Computed values

Compound  Symmetry  System  Method  Remark  Result  measured
CdZnS2  I-42d  -  DFT-r2SCAN  -  rms atomic displacement of cadmium per Cartesian direction at 0 K 0.045 Å; rms atomic displacement of zinc per Cartesian direction at 0 K 0.048 Å; rms atomic displacement of sulfur per Cartesian direction at 0 K 0.051 Å  -
Rb2SeCl4IBr  I4mm, #107  -  DFT-r2SCAN  without LO-TO splitting  highest optical phonon frequency at Γ 264 1/cm  -
Ta6Nb5Au  Immm, #71  -  DFT-r2SCAN  -  width of the photon-energy range with hyperbolic dispersion 0.00 eV; avg. Im ε_inter for λ from 800 to 2500 nm 66  -
NbVW  P4/nmm, #129  -  DFT-r2SCAN  -  optical absorption per unit volume of a small spherical particle in water between 400 and 700 nm 11 μm²/μm³; optical absorption per unit volume of a small spherical particle in water between 700 and 1350 nm 4.2 μm²/μm³  -
rock-salt SrO  Fm-3m  -  RPA@r²SCAN  -  formation energy per atom -3.03 eV/atom  formation enthalpy -592 kJ/mol (298 K, Kubaschewski thermochemical tables)
Co3CrS4  P-43m, #215  -  r²SCAN with spin–orbit coupling  -  orbital magnetic moment of cobalt with spins along [110] 0.077 Bohr magnetons; orbital magnetic moment of chromium with spins along [110] -0.009 Bohr magnetons; μ_orb of Co (spins ∥ c) 0.083 Bohr magnetons; μ_orb of Cr (spins ∥ c) 0.005 Bohr magnetons  -
AgIn8  I4/mmm, #139  pressure: 6 GPa  DFT-r2SCAN  -  cell volume per atom 22.6 Å3/atom  -
La4AlGa3  Cm  -1% biaxial strain in the (001) plane  DFT-PBEsol  without LO-TO splitting  highest optical phonon frequency at Γ 295 1/cm  -